monoclinic GdScBr$_{6}$ [C2, monoclinic] was studied in r²SCAN+rVV10 shifted to the HSE06 gap, where its refractive index (589 nm, nearly ⊥ ab plane) equals 1.95, its RI at 589 nm (vibration direction 3° from a) equals 2.00 and its RI at 589 nm (along b) equals 2.00.

Within PET-MAD-S 1.6 (machine-learned potential), orthorhombic Pd$_{2}$Al [Cmc2$_{1}$, orthorhombic] (on the lattice of Au2Al) is found to have a softest optical mode frequency at q = 0 (negative if unstable) of 64.72 cm^-1.

Within r²SCAN+rVV10, As5Te7I [Cm] is found to have an occupied Te 5p band center relative to the valence band maximum of -2.72 eV, a number of 5p electrons per iodine atom in filled states of 5.0 and an occupied I 5p band center relative to the valence band maximum of -3.23 eV.

tetragonal Li$_{4}$RuO$_{4}$ [I4/m, tetragonal] was studied in r2SCAN, where its mean density of states in a window of roughly ±0.2 eV centred on E$_{F}$ equals 0.286 states/eV per atom, its spin polarisation of the electronic states near the Fermi level equals 85.61 %, its G$_{VRH}$ equals 34.66 GPa, its Young's modulus E in the Hill approximation equals 90.84 GPa, its elastic stiffness constant C$_{11}$ equals 132.2 GPa and its elastic stiffness constant C$_{12}$ equals 68.72 GPa.

rhombohedral LaY$_{3}$ [R$\bar{3}$m, rhombohedral] was studied in r2SCAN, where its incompressibility equals 35 GPa.

Within MS-B86bl, neutral manganese on the iron site in rhombohedral Mn$_{2}$FeTaO$_{6}$ [R3, rhombohedral] (40-atom cell) is found to have a total spin moment m$_{s}$ of the cell of 21 μB and a largest on-site spin moment of 4.464 μB.

SrCaCd2 [Fm-3m] (on the lattice of SrCaAg2) was studied in optPBE-vdW, where its mean density of states in a window of roughly ±0.2 eV centred on E$_{F}$ equals 0.676 states/eV per atom and its ⟨v$_{F}$⟩ equals 5.700 10⁵ m/s.

FeSi2 [Cmce] (-1.5% biaxial strain in the (100) plane) was studied in PBEsol (remark: doubtful: two programs disagree under PBEsol), where its hole conductivity effective mass (directional harmonic mean) equals 0.887 m_0. In experiments on unstrained FeSi2 (Cmce), the hole mass is 0.9 m_e (multi-band fit to Udono's measured conductivity).

cubic ZnBe$_{3}$Te$_{4}$(100) [P$\bar{4}$3m, cubic] (half a plane of Be termination above 2 Te) was studied in r2SCAN, where its shift of the outer Be atoms toward the vacuum, relative to the slab midplane equals -1.31 Å.

Within r²SCAN+rVV10, amorphous Ge$_{5}$Se$_{95}$ (remark: a learned potential made the glass; its conductivities tend to be high) is found to have a Cahill–Pohl κ$_{min}$ at 300 K of 0.22 W/mK, a high-temperature limit of the Cahill-Pohl minimum thermal conductivity of 0.23 W/mK, a longitudinal wave velocity of 1.94 km/s and a transverse speed of sound of 1.03 km/s.

tetragonal La$_{2}$ZrZn [P4mm, tetragonal] was studied in r2SCAN, where its intraband plasma frequency equals 3.19 eV, its Fermi velocity v$_{F}$ (rms) equals 3.44 ×10⁵ m/s, its λ × ρ$_{0}$ equals 18.1 ×10⁻¹⁶ Ω m², its smallest intraband plasma frequency equals 1.70 eV, its highest plasma frequency ω$_{p}$ in any direction equals 3.71 eV and its ρλ product along the best axis equals 13.6 ×10⁻¹⁶ Ω m².

Within r²SCAN+rVV10 and HSE06, monoclinic Cs$_{2}$PuO$_{2}$Cl$_{4}$ [C2/m, monoclinic] is found to have a strongest infrared line wavenumber of 941 cm^-1, an integrated intensity of the strongest infrared absorption band of 571 km/mol, an infrared intensity sum of 1301 km/mol and a wavenumber of the highest-lying longitudinal polar phonon of 964 cm^-1.